DFT results

CsOH (Pnma) by DFT-r2SCAN => average volume per atom 20.4 Å3/atom
LaRhSn2 (#63) by DFT-r2SCAN => average volume per atom 23.8 Å3/atom
Li2As (#225) by PBEsol with the coupling to phonons => electronic specific heat coefficient γ 11.30 mJ/(mol K²)
DyYO2Se (#164), temperature: 300 by Boltzmann equation in PET-OMat, on a structure that the potential relaxed and DFT didn't => orientationally averaged κph at T = 300 K from the BTE with MLIP force constants 9.28 W/(m K), lattice thermal conductivity (LTC) along the highest-LTC direction, MLFF-based BTE, 300 K 11.30 W/(m K), κL along the lowest-κ direction at 300 K (MLIP, BTE) 5.26 W/(m K), κL anisotropy (max/min) at 300 K from the phonon BTE with an ML potential 2.15, isotopically pure mean κL at 300 K (MLIP, BTE) 9.54 W/(m K), avg. phonon linewidth/frequency (300 K, BTE, ML potential) 1.3 %
BaCaTiO4 (#11) by DFT-PBE => volumetric mass density 3.96 g cm⁻³, formation energy ΔEcp relative to the most competing phases 46 meV per atom, cohesion energy 6.09 eV atom⁻¹
Ti2B2C (#194) by DFT-r2SCAN => volumetric mass density 4.67 g cm⁻³, formation energy ΔEcp relative to the most competing phases 16 meV per atom, cohesion energy 6.92 eV atom⁻¹, Fermi-level density of states 0.11 per eV per atom
CaCu3Zn2 (Cccm) by DFT-r2SCAN => net magnetization 0.00 μB/atom
KVTeO6 (#143) by r2SCAN+rVV10 => formation energy -1.85 eV atom⁻¹
ZrHg3 (#221) by DFT (LDA) => average volume per atom 20.2 Å3/atom; vs experimental value: volume 20.79 Å³/atom (diffraction)
NbVN2 (#25), (001) in-plane biaxial strain of +1.6%, no out-of-plane cell relaxation by SevenNet-l3i5 (machine-learned potential) (remark: without LO-TO splitting) => maximum zone-center phonon frequency (no LO-TO splitting) 596 1/cm
Bi6O4S5 (I4/mmm) by r2SCAN+rVV10 (remark: or more) => m*e along the heaviest axis 50 m_0, maximum eigenvalue of the hole effective-mass tensor 50 m_0
HfReTc (#74) by PBEsol with the coupling to phonons => electronic specific heat coefficient γ 17.31 mJ/(mol K²)